Computed values

Task: estimate the r2SCAN meta-GGA result for Cu6ZnIn (Pmm2).
Answer: states at the Fermi level per eV per atom of its element (Cu 3d) 0.086, states at the Fermi level per eV per atom of its element (Zn 3d) 0.007, states at the Fermi level per eV per atom of its element (In 5s) 0.092 and states at the Fermi level per eV per atom of its element (In 5p) 0.43

Q: What does r2SCAN meta-GGA give for Sr3TiFe2O9 (P-3m1) (remark: doubtful)?
A: The spin polarisation near the Fermi level is 60.63 %.

Q: What does HISS give for ZrSi2CGe2 (Imm2) (under biaxial strain of -1.5% in the (100) plane)?
A: The calculated band gap is 0.0 eV.

Task: estimate the r2SCAN meta-GGA result for 119Sn Mössbauer spectroscopy of Mg6Zn5Sn (Immm).
Answer: isomer shift against CaSnO3 or SnO2 (Sn) 2.18 mm/s, quadrupole splitting (Sn) 0.28 mm/s, field gradient Vzz (Sn) -3.06 ×10²¹ V/m² and field gradient's asymmetry (Sn) 0.81

Q: What does r2SCAN meta-GGA give for Co2Pd3 (R-3m)?
A: The elastic constant (C11) is 285 GPa, the elastic constant (C12) is 130 GPa, the elastic constant (C13) is 111 GPa, the elastic constant (C33) is 307 GPa, the elastic constant (C44) is 58.6 GPa and the elastic constant (C14) is -25.0 GPa.

Task: estimate the r2SCAN meta-GGA result for Ca2LaNi2Pt7 (R-3m).
Answer: states at the Fermi level 0.50 per eV per atom

Q: What does r²SCAN with HSE06 band edges give for a vanadium-on-Zn substitution in ZnBeSe2 (I-42d)?
A: The zero phonon line (electron capture at charge +1) is 2.14 eV, the relaxation energy (electron capture at charge +1) is 0.35 eV, the mean phonon energy (electron capture at charge +1) is 36 meV, the lower bound on the Huang Rhys factor (electron capture at charge +1) is 9.8, the classical barrier to nonradiative capture (electron capture at charge +1) is 2.26 eV and the emission peak if radiative (electron capture at charge +1) is 1.79 eV.

Task: estimate the HSE06 hybrid DFT result for a Ta-on-Sn substitution complexed with a Zn-on-Sn substitution (TaSn–ZnSn) in rutile SnO2.
Answer: binding energy (positive if they attract) (Fermi level at mid-gap) 1.38 eV, binding energy (positive if they attract) (Fermi level at the conduction band's bottom) 1.39 eV and binding energy (positive if they attract) (between neutral defects) 2.91 eV

Task: estimate the r²SCAN with HSE06 band edges result for a N-on-O substitution (NO) in Bi2Ti2O7 (C2/m) (site multiplicity 4, Wyckoff letter i, coordinates 0.39, 0, 0.77) (remark: further charges may be stable).
Answer: emission width at 300 K (electron capture at charge 0) 0.59 eV

Task: estimate the r²SCAN+U result for CoCrO4 (Cmcm).
Answer: density 4.07 g/cm³ and energy above competing phases -36 meV/atom
Experimentally, CoCrO4 (phase not stated) has a density of 4 g/cm³ (298 K).

Task: estimate the HSE06 hybrid DFT result for SnGeO2F4 (P-1).
Answer: calculated band gap 4.0 eV

Q: What does r2SCAN meta-GGA give for Cl on N's site in amorphous Si3N4 (mean over sites, Fermi level at the valence band's top, against Cl2 molecules and N2 molecules) (remark: the same calculation in HSE06 failed its lab check in oxides; a learned potential made the glass; a lower structure may be missing)?
A: The formation energy (charge +2) is 1.61 eV, the formation energy (charge +1) is 2.96 eV, the formation energy (charge 0) is 3.42 eV and the formation energy (charge -1) is 5.27 eV.

Q: What does r2SCAN meta-GGA give for LiCu2Si (Fm-3m)?
A: The mean Bader charge (Li) is 0.84 e, the mean Bader charge (Cu) is -0.27 e and the mean Bader charge (Si) is -0.31 e.

Q: What does r2SCAN meta-GGA give for norsethite BaMg(CO3)2 (R-3c)?
A: The highest mode slope is 8.4 cm-1/GPa, the highest mode Gruneisen parameter is 0.39 and the bulk modulus is 68 GPa.
When BaMg(CO3)2 (R-3c) is measured, the bulk modulus is 66.2 GPa (single crystal, single-crystal X-ray diffraction in a diamond-anvil cell).

Q: What does r2SCAN meta-GGA give for Zr2IrAl3 (P6_3/mmc)?
A: The reflectance (450 nm) is 46 %, the reflectance (550 nm) is 51 %, the reflectance (633 nm) is 53 % and the reflectance (650 nm) is 54 %.

Q: What does r2SCAN meta-GGA give for Fe4AgAl5 (P4/mmm)?
A: The states at the Fermi level is 0.41 per eV per atom.

Task: estimate the r²SCAN+rVV10 result for a-Bi2O3-Al2O3-HfO2 (31.7 mol% Bi2O3 and 27 mol% Al2O3, balance HfO2) (remark: a learned potential made the glass).
Answer: density 7.431 g/cm³, Young's modulus 83.510 GPa, mean coordination of the cations 5.216, mean bond length 2.091 Å and formation energy -2.629 eV/atom

Q: What does MACE-MPA-0 (machine-learned potential) give for Ni5Al3 (Im-3m)?
A: The lowest optical phonon at the zone centre (negative if imaginary) is -25.57 cm⁻¹.

Q: What does r2SCAN meta-GGA give for Y3PtGa3Si2 (P-62m)?
A: The reflectance (450 nm) is 56 %, the reflectance (550 nm) is 51 %, the reflectance (633 nm) is 52 % and the reflectance (650 nm) is 52 %.

Q: What does DFT-LDA give for tetradymite-type Bi2Te2Se (uniaxially strained by +1.5% along [1-100])?
A: The lowest optical phonon at the zone centre (negative if imaginary) is 42.19 cm⁻¹.

Task: estimate the r2SCAN meta-GGA result for Cu5Si3 (P6_3/mcm).
Answer: spin polarisation of the current, negative for the minority spin 0.00 %, lowest plasma frequency of any direction 4.30 eV, highest plasma frequency of any direction 4.97 eV, resistivity times mean free path 14.2 10⁻¹⁶ Ω m², resistivity times mean free path, along the best axis 12.0 10⁻¹⁶ Ω m² and resistivity times mean free path, along the worst axis 15.6 10⁻¹⁶ Ω m²

Q: What does r2SCAN meta-GGA give for Cs2Rb3F6 (C2/m)?
A: The magnetisation is 0.040 T and the spin polarisation at Fermi level is -100 %.

Task: estimate the r2SCAN meta-GGA result for SrTiPt2Zn (I-4m2).
Answer: permittivity at 633 nm (ε1) 1.7 and permittivity at 633 nm (ε2) 17

Q: What does DFT (PBEsol) give for BeCuAlSe3 (Cm)?
A: The calculated band gap is 1.2 eV.